Task: estimate the r2SCAN result for primitive tetragonal YRh4B4.
Answer: net magnetic moment μ 0.00 μB per atom

Task: estimate the r2SCAN result for Mn3Fe2Se6 (space group Pmm2, no. 25).
Answer: E_form -0.64 eV per atom

Task: estimate the r2SCAN result for CsAuTeO5 (space group C2/m, no. 12).
Answer: calculated energy gap 2.80 eV

Task: estimate the PBE result for L12 Pd3Pt (space group Pm-3m) (remark: doubtful).
Answer: density of states N(E) averaged over approximately E_F ± 0.4 eV 1.623 states/eV per atom

Q: What does r2SCAN give for LaTi3SnBi3 (space group Fmmm, no. 69)?
A: The net magnetic moment μ is 0.00 μB per atom.

Task: estimate the r2SCAN result for BAs:Be (N_Be = 10^19.43 cm⁻³, T_growth = 700 °C, anion share = 0.25).
Answer: log₁₀ of the hole density in cm⁻³ 19.43, acceptor binding energy 0.0464 eV and dopant supersaturation 0.170 eV

Task: estimate the r2SCAN+U fit to orders, Monte Carlo result for NiCrF6 (space group I4/m, no. 87).
Answer: Curie temperature from energy mapping 109 K

Task: estimate the PBEsol result for Cd2SSe (space group P-4m2, no. 115).
Answer: bulk modulus B_0 57 GPa

Task: estimate the r2SCAN result for Mg2Ni3B (space group R-3m, no. 166).
Answer: density of states N(E) averaged over approximately E_F ± 0.2 eV 0.442 states/eV per atom, G_H 82.98 GPa, isotropic Young's modulus in the Voigt–Reuss–Hill (VRH) scheme 210.6 GPa, single-crystal elastic constant C11 285.1 GPa, single-crystal elastic constant C12 89.48 GPa and single-crystal elastic constant C13 82.97 GPa

Q: What does r2SCAN give for a neutral C interstitial in WRuN2 (space group P3m1) (32-atom cell, from the pure elements)?
A: The ΔE_f is 5.51 eV.

Q: What does PET-OMat-S (machine-learned potential) give for Hf2NbCN2 (space group P-3m1, no. 164)?
A: The volume is 11.7 A^3/atom.

As measured, NaF (Fm-3m) has a band gap of 12.0 eV (NaCl structure, approximate value).
Q: What does GLLB-SC give for B1 NaF?
A: The calculated minimum vertical band gap is 12.33 eV.

Measurements on unstrained ZrZn2 (cubic, Fd-3m) find a density of 7.16 g/cm³.
Task: estimate the PBEsol result for cubic Laves phase ZrZn2 (uniaxially strained by -1% along [001]).
Answer: density 7.680 g/cm3, average nearest-neighbor distance ⟨d_NN⟩ 2.708 angstrom, shortest Zn–neighbor distance in the first coordination shell 2.564 angstrom, longest Zn–X distance (X = first-shell neighbor) 2.581 angstrom and average transverse strain 0.292 %

Task: estimate the r2SCAN result for Ti2Mo3H2 (space group I4/mmm).
Answer: density 7.65 g/cm3, energy above the convex hull of competing phases 64 meV atom⁻¹, cohesion energy 4.67 eV per atom and DOS at the Fermi level 0.50 per eV per atom

In experiments on Li2O (Fm-3m), the bulk modulus is 75 GPa (antifluorite (alpha), powder XRD under pressure).
Q: What does PBEsol give for Li2O (space group Fm-3m)?
A: The bulk modulus B_0 is 83 GPa.

Q: What does PBE give for Al3Ge (space group P63/mmc)?
A: The E_form is 0.11 eV per atom.

Task: estimate the r2SCAN result for Cs3NiO3 (space group Cmcm, no. 63).
Answer: max. atomic moment 1.67 μ_B, magnetization 0.00 T and energy of the lowest non-ferromagnetic order relative to the ferromagnetic state -2 meV per magnetic atom

Task: estimate the PET-OMat-S (machine-learned potential) result for CoTaN2 (space group P-6m2, no. 187).
Answer: frequency of the lowest Γ-point optical mode (negative values denote imaginary frequencies) -35.08 1/cm

When unstrained ZnTe (F-43m) is measured, the volume is 28.22 Å³/atom (diffraction).
Task: estimate the Stillinger-Weber (force field) result for ZnTe (under biaxial strain of +1.6% in the (001) plane).
Answer: volume 28.8 A^3/atom

Task: estimate the r2SCAN result for Na2Tl5Bi (space group I4/mmm, no. 139).
Answer: density 9.24 g/cm3, cohesion energy 1.99 eV per atom and DOS at the Fermi level 0.47 per eV per atom

Task: estimate the r2SCAN result for Li7Zn5Ge3 (space group P-43m).
Answer: smallest principal plasma frequency ħω_p 4.89 eV, flat-surface absorptance averaged over the solar spectrum 44 %, plasmonic quality factor −ε_1/ε_2 at 633 nm 0.66, reflectivity R(λ = 633 nm) 50 %, daylight transmittance at a film thickness of 10 nm 65 % and reflectance difference between polarizations at 633 nm 0 points

Q: What does HSE06 give for Rb2Pd3Se4 (space group Fmmm, no. 69)?
A: The calculated energy gap is 1.56 eV.

Q: What does PBEsol give for TaTiC2 (space group P4/mmm, no. 123)?
A: The volume is 10.5 A^3/atom.

In experiments on InSb (ZnS type, F-43m), the band gap is 0.17 eV (298 K).
Task: estimate the HSE03 result for rock-salt InSb (space group Fm-3m).
Answer: calculated energy gap 0.00 eV